PBEsol+D3 predicts that KIBr2 [R-3m] has a hole mass (harmonic mean over directions) of 1.690 m_e.
DFT-r2SCAN predicts that Y2AuSi2 [P4/mbm] has a permittivity at 633 nm (ε1) of 7.7 and a permittivity at 633 nm (ε2) of 17.
DFT-HSE06 gives AlNi4Sb [F-43m] a calculated band gap of 0.00 eV.
DFT-r2SCAN gives La2Ni3RuGa4 [P-4m2] a plasma frequency of 3.59 eV, a rms Fermi velocity of 3.95 ×10⁵ m/s, a resistivity times mean free path of 16.2 ×10⁻¹⁶ Ω m², a lowest plasma frequency of 2.67 eV, a highest plasma frequency of 3.98 eV and a resistivity times mean free path along best axis of 13.3 ×10⁻¹⁶ Ω m².
GW (G0W0@r2SCAN) gives orthorhombic LaYO3 [Pnma] a quasiparticle weight at valence top of 0.77.
r2SCAN+rVV10 with HSE06 band edges gives a Bi vacancy in Bi2TeS2 [R3m] (site 3a at 0 0 0.21) (remark: further charges may be stable) a zero phonon line (electron capture at charge +3) of 0.97 eV and a classical barrier to nonradiative capture (electron capture at charge +3) of 0.00 eV.
DFT-r2SCAN predicts that CdHg3Zn4Te8 [P3m1] has a lowest optical phonon at the zone centre (negative if imaginary) of 14.15 cm⁻¹.
HISS gives ordered Mg0.75Hg0.25S [Cmmm] (+5.4% shear strain between [100] and [010]) a calculated smallest direct gap of 1.562 eV, an energy relative to the unstrained cell of 8.213 meV/atom and a shear stress of 2.645 GPa.
DFT-PBEsol predicts that Ti2TaZn [P4/mmm] has a lowest optical phonon at the zone centre (negative if imaginary) of 136.5 cm⁻¹.
r2SCAN+U predicts that Al2Si2O7 [C2/c] has a lattice thermal conductivity along a at 300 K by the Boltzmann equation in r2SCAN+U of 21.26 W/(m K), a lattice thermal conductivity along b at 300 K by the Boltzmann equation in r2SCAN+U of 20.09 W/(m K), a lattice thermal conductivity along c at 300 K by the Boltzmann equation in r2SCAN+U of 23.60 W/(m K), a lattice thermal conductivity in its best direction at 300 K by the Boltzmann equation in r2SCAN+U of 24.08 W/(m K), a free path beyond which half of the heat is carried at 300 K by the Boltzmann equation in r2SCAN+U of 138.8 nm and a mean lattice thermal conductivity with one isotope of each element at 300 K by the Boltzmann equation in r2SCAN+U of 21.87 W/(m K).
DFT-HSE06 gives Sc4C2SSe [P-6m2] a volume of 15.8 Å³/atom.
DFT-r2SCAN gives Hf [P63/mmc] (remark: without LO-TO splitting) a top optical phonon of 107 cm-1.
DFT-r2SCAN predicts that ScMgAl [P63/mmc] has a resistivity times mean free path along worst axis of 31.6 ×10⁻¹⁶ Ω m².
r2SCAN+rVV10 gives the Pd(100)/1L-PtTe2 junction a unrelaxed work of separation of 2.103 J/m², a spacing of 2.194 Å, a work function of the contact of 5.171 eV and a change of vacuum level on adding the sheet of -0.442 eV.
r2SCAN+U predicts that BaLaCrO4 [I4mm] has an energy of formation of -3.11 eV/atom.
r2SCAN+U+rVV10 predicts that VF4 [C2/c] has a net moment of 0.00 μB/atom.
r2SCAN+U gives Ba2CoSbO6 [I4/mmm] a volume of 13.4 Å³/atom.
r2SCAN with spin–orbit coupling predicts that KHgF3 [Pm-3m] (remark: The undoped crystal's own electrons and holes change the coefficient by 10 μV/K or more up to 10¹⁸ per cm³ at 900 K, and the second set's often at heavier doping and lower temperature too. Those values hang on the gap, and on giving electrons and holes the same relaxation time. r2SCAN usually makes a gap too narrow. HSE06 gives these bands a gap of 2.16 eV) has a undoped conductivity over relaxation time (600 K) of 0.0011 ×10¹⁸ per Ω m s and a undoped conductivity over relaxation time (900 K) of 0.038 ×10¹⁸ per Ω m s.
DFT-r2SCAN gives NbNiP8 [P-31c] a nearest neighbours (P–P) of 2.23 Å, a nearest neighbours (Ni–P) of 2.31 Å and a nearest neighbours (Nb–P) of 2.59 Å.
DFT-r2SCAN predicts that Nb2MoIr [P4/mmm] has an electrons per atom (filled shells, Nb 4d) of 4.1, a band centre from the Fermi level (filled shells, Nb 4d) of -3.12 eV, an electrons per atom (filled shells, Mo 4d) of 5.3, a band centre from the Fermi level (filled shells, Mo 4d) of -2.55 eV, an electrons per atom (filled shells, Ir 5d) of 7.8 and a band centre from the Fermi level (filled shells, Ir 5d) of -3.94 eV.
PBEsol ΔSCF, scaled to measurement predicts that Sr2LaAlO5 [Pbcm] has an estimated energy of Ce³⁺'s lowest 4f-5d absorption of 2.83 eV.
DFT-r2SCAN predicts that Am2O2Cl [P-3m1] has a colour CIELAB (L*) of 47, a colour CIELAB (b*) of -3 and a colour CIELAB (C*) of 3.
r2SCAN+rVV10 predicts that BaAg2SiTeSe3 [P1] has a shear modulus of 15.3 GPa, a Young's modulus of 40.3 GPa, a Poisson ratio of 0.32, a density of 5.71 g/cm³, a hydrostatic bulk modulus of 33.2 GPa and a universal anisotropy index of 0.96.
DFT-PBEsol gives YScN2 [R-3m] an energy of formation of -1.94 eV/atom.